Computed values

| formula | space group | system | method | remark | result | experiment |
|---|---|---|---|---|---|---|
| rhombohedral Au1 Mg4 Sn1 | R-3m | - | r2SCAN | - | energy above the convex hull 61 meV/atom; cohesive energy E_c 2.58 eV/atom; DOS at E_F 0.37 per eV per atom; γ_bare 5.22 mJ/(mol K²); density ρ 4.81 g/cm³; heat of formation with spin-orbit effects included -0.339 eV/atom | - |
| tetragonal As1 Ti3 | P4₂/n | - | r2SCAN | - | energy above the convex hull 0.0 meV/atom; cohesive energy E_c 4.97 eV/atom; DOS at E_F 0.60 per eV per atom; γ_bare 5.60 mJ/(mol K²); density ρ 5.53 g/cm³ | - |
| TaSbS4 | P2/m | - | r2SCAN+rVV10 | - | energy above the convex hull 31 meV/atom; cohesive energy E_c 4.63 eV/atom; DOS at E_F 0.15 per eV per atom; γ_bare 2.16 mJ/(mol K²); density ρ 5.18 g/cm³; heat of formation with spin-orbit effects included -0.719 eV/atom | - |
| LiCu2PS4 | Pmn21 | - | a learned potential, harmonic, on a structure that the potential relaxed and DFT didn't | - | edge ratio ν_high/ν_low of the lowest-lying vibrational band gap predicted by an ML potential (1 for a gapless spectrum) 1.08; zero-point vibrational energy (ZPVE) from a machine-learning interatomic potential 48.1 meV/atom; MLIP vibrational entropy S_vib at 298 K 213.6 J/(mol K) | - |
| rhombohedral Pu1 Te8 Tl3 U3 | R-3m | - | r2SCAN+rVV10 | - | energy above the convex hull 17 meV/atom; cohesive energy E_c 4.17 eV/atom; DOS at E_F 0.28 per eV per atom; γ_bare 9.8 mJ/(mol K²); density ρ 7.72 g/cm³; heat of formation with spin-orbit effects included -0.872 eV/atom | - |
| orthorhombic In1 Rh1 Sn1 | Ima2 | - | PBEsol+DMFT | - | electronic specific heat coefficient 3.342 mJ/(mol K²) | - |
| Ba2MgZn4In3 | P-4m2 | - | r2SCAN | - | energy above the convex hull 68 meV/atom; cohesive energy E_c 2.23 eV/atom; DOS at E_F 0.49 per eV per atom; γ_bare 11.5 mJ/(mol K²); density ρ 5.88 g/cm³ | - |
| orthorhombic As1 Rb1 | P2₁2₁2₁ | - | r2SCAN+rVV10 | - | C_V at 50 K 27.4 J/(mol K); C_V at 100 K 40.8 J/(mol K); C_V at 200 K 47.2 J/(mol K); C_V at 298 K 48.6 J/(mol K); C_V at 600 K 49.6 J/(mol K); C_V at 1000 K 49.8 J/(mol K) | - |
| rhombohedral Co3 Ni1 Si4 | R3 | - | r2SCAN | - | energy above the convex hull 13 meV/atom; cohesive energy E_c 5.15 eV/atom; DOS at E_F 0.41 per eV per atom; γ_bare 7.68 mJ/(mol K²); density ρ 6.79 g/cm³ | - |
| K2Ga2Sn | I4/mmm | - | r2SCAN | - | energy above the convex hull 90 meV/atom; cohesive energy E_c 2.33 eV/atom; DOS at E_F 0.25 per eV per atom; γ_bare 2.95 mJ/(mol K²); density ρ 3.53 g/cm³; heat of formation with spin-orbit effects included -0.200 eV/atom | - |
| rhombohedral Pd2 Sc1 Zn9 | R-3m | - | r2SCAN | - | energy above the convex hull 81 meV/atom; cohesive energy E_c 2.41 eV/atom; DOS at E_F 0.27 per eV per atom; γ_bare 7.7 mJ/(mol K²); density ρ 8.00 g/cm³ | - |
| hexagonal B6 Nb1 Sc2 | P6/mmm | shear strain of +5.4% between the [11-20] and [1-100] directions | PBEsol+DMFT | - | electronic specific heat coefficient 4.221 mJ/(mol K²) | - |
| trigonal potassium chromium(III) sulfate (KCr(SO4)2) | P-3 | - | r2SCAN+U | - | C_V at 50 K 38 J/(mol K); C_V at 100 K 89 J/(mol K); C_V at 200 K 154 J/(mol K); C_V at 298 K 194 J/(mol K); C_V at 600 K 256 J/(mol K); C_V at 1000 K 281 J/(mol K) | - |
| V2MoSe6 | P-6m2 | -1% uniaxial strain along [11-20] | PBEsol+DMFT | - | electronic specific heat coefficient 29.484 mJ/(mol K²) | - |
| Hf2NbGa | P4/mmm | - | r2SCAN | - | energy above the convex hull 92 meV/atom; cohesive energy E_c 5.76 eV/atom; DOS at E_F 0.94 per eV per atom; γ_bare 8.92 mJ/(mol K²); density ρ 11.28 g/cm³; heat of formation with spin-orbit effects included -0.269 eV/atom | - |
| monoclinic La5 Ni2 | C2/c | - | r2SCAN | - | energy above the convex hull 2 meV/atom; cohesive energy E_c 4.33 eV/atom; DOS at E_F 1.05 per eV per atom; γ_bare 17.29 mJ/(mol K²); density ρ 6.60 g/cm³ | - |
| monoclinic Hf1 Na2 Np1 S4 | P2/m | - | r2SCAN | - | energy above the convex hull 59 meV/atom; cohesive energy E_c 4.85 eV/atom; DOS at E_F 0.33 per eV per atom; γ_bare 6.24 mJ/(mol K²); density ρ 5.68 g/cm³; heat of formation with spin-orbit effects included -1.738 eV/atom | - |
| tetragonal Co2 Zn1 | I4/mmm | - | r2SCAN | - | energy above the convex hull 58 meV/atom; cohesive energy E_c 3.62 eV/atom; DOS at E_F 0.80 per eV per atom; γ_bare 5.64 mJ/(mol K²); density ρ 8.66 g/cm³ | - |
| KLiPO3F·H2O | P21/c | - | r2SCAN | - | 50 K vibrational entropy 17 J/(mol K); 100 K vibrational entropy 55 J/(mol K); 200 K vibrational entropy 124 J/(mol K); 298 K vibrational entropy 180 J/(mol K); 600 K vibrational entropy 305 J/(mol K); 1000 K vibrational entropy 414 J/(mol K) | - |
| tetragonal tricopper silicide (Cu3Si) | I4/mmm | - | r2SCAN | - | 50 K vibrational entropy 8.4 J/(mol K); 100 K vibrational entropy 35.6 J/(mol K); 200 K vibrational entropy 86.0 J/(mol K); 298 K vibrational entropy 121.6 J/(mol K); 600 K vibrational entropy 188.8 J/(mol K); 1000 K vibrational entropy 239.2 J/(mol K) | - |
| cubic Li2 Pt1 Sb1 | F-43m | - | r2SCAN | - | energy above the convex hull 0.0 meV/atom; cohesive energy E_c 3.58 eV/atom; DOS at E_F 0.30 per eV per atom; γ_bare 2.80 mJ/(mol K²); density ρ 8.75 g/cm³; heat of formation with spin-orbit effects included -0.716 eV/atom | - |
| amorphous Zn35In33Ga32 oxide | - | - | r2SCAN+rVV10 | a learned potential made the glass | S_vib(300 K) 2.65 k_B per atom; vibrational zero-point energy 62.8 meV/atom | - |
| monoclinic Nb4 Pt1 Ru5 | C2/m | - | r2SCAN | - | energy above the convex hull 28 meV/atom; cohesive energy E_c 6.64 eV/atom; DOS at E_F 0.58 per eV per atom; γ_bare 13.6 mJ/(mol K²); density ρ 11.47 g/cm³; heat of formation with spin-orbit effects included -0.352 eV/atom | - |
| tetragonal Co1 Ir6 V1 | P4/mmm | - | r2SCAN | - | energy above the convex hull 30 meV/atom; cohesive energy E_c 6.77 eV/atom; DOS at E_F 0.78 per eV per atom; γ_bare 14.72 mJ/(mol K²); density ρ 19.14 g/cm³; heat of formation with spin-orbit effects included -0.249 eV/atom | - |
| tetragonal Ca2 Ge3 Mn1 Rh4 | P-4m2 | - | r2SCAN | - | energy above the convex hull 4 meV/atom; cohesive energy E_c 4.84 eV/atom; DOS at E_F 0.38 per eV per atom; γ_bare 8.9 mJ/(mol K²); density ρ 7.14 g/cm³ | - |
| tetragonal Pt2 Sn1 U2 | P4₂/mnm | - | r2SCAN | - | energy above the convex hull 0.0 meV/atom; cohesive energy E_c 5.94 eV/atom; DOS at E_F 0.77 per eV per atom; γ_bare 9.10 mJ/(mol K²); density ρ 14.5 g/cm³; heat of formation with spin-orbit effects included -0.829 eV/atom | Sommerfeld coefficient = 327 mJ/(mol K²) (by heat capacity) |
| monoclinic Co4 Pd1 Pt3 | Cm | - | PBEsol+DMFT | - | electronic specific heat coefficient 148.96 mJ/(mol K²) | - |
| rhombohedral Ba2 Bi1 O6 Y1 | R-3 | - | r2SCAN | - | C_V at 50 K 56 J/(mol K); C_V at 100 K 118 J/(mol K); C_V at 200 K 183 J/(mol K); C_V at 298 K 211 J/(mol K); C_V at 600 K 238 J/(mol K); C_V at 1000 K 245 J/(mol K) | - |
| LaFe2Ge2 | I4/mmm | - | PBEsol+DMFT | - | electronic specific heat coefficient 11.725 mJ/(mol K²) | Sommerfeld coefficient = 36 mJ/(mol K²) (from the heat capacity) |
| tetragonal Ge1 Mg1 V1 | P4/nmm | - | r2SCAN | - | energy above the convex hull 62 meV/atom; cohesive energy E_c 3.74 eV/atom; DOS at E_F 0.10 per eV per atom; γ_bare 0.72 mJ/(mol K²); density ρ 4.82 g/cm³ | - |
| tetragonal Cu1 Pd1 Sn1 | I4/mmm | (001) slab, 6.8 Å slab | PBEsol+DMFT | - | electronic specific heat coefficient 3.207 mJ/(mol K²) | - |
| cubic Cr1 Fe2 V1 | F-43m | (110) slab, 4.0 Å slab | PBEsol+DMFT | - | electronic specific heat coefficient 53.08 mJ/(mol K²) | - |